DFT results

| crystal | space group | case | theory | volume [Å³/atom] | expt. |
|---|---|---|---|---|---|
| BiFr3F8 | #186 | - | r²SCAN | 22 | - |
| Sn2GaPd3 | #63 | - | r²SCAN | 19 | - |
| ordered Cd0.2Mg0.8S0.6Te0.4 | #44 | - | r²SCAN | 27 | - |
| GeO2 | #141 | - | LDA | 10 | GeO2 (P42/mnm): volume = 9.22 Å³/atom (diffraction) |
| AuNa5As2 | #166 | - | r²SCAN | 23 | - |
| Zn7Ti | #166 | - | r²SCAN | 15 | - |
| NiPtTi2Si2 | #160 | - | r²SCAN | 16 | - |
| AlInGa2PSb3 | P1 | P1 order with 83% unlike pairs | PBEsol | 28 | - |